How well do first-principles methods describe UNBr (P4/nmm)?

Volume. Calculations give 21.26 Å³/atom with rVV10, 20.92 Å³/atom with r2SCAN+D3(BJ), 21.94 Å³/atom with DFT (r2SCAN), 23.28 Å³/atom with vdW-DF2, 19.95 Å³/atom with r2SCAN+rVV10, 19.84 Å³/atom with HSE06+D3(BJ), 20.44 Å³/atom with DFT (PBEsol) and 18.71 Å³/atom with HSE06+D3. Experiment gives 20.61 Å³/atom (diffraction).

Lattice constant c. Calculations give 8.574 Å with DFT (PBEsol) and 8.444 Å with rVV10. In the lab it is 7.95 Å (diffraction).

Lattice constant a. Calculations give 3.887 Å with rVV10 and 3.782 Å with DFT (PBEsol). In the lab it is 3.944 Å.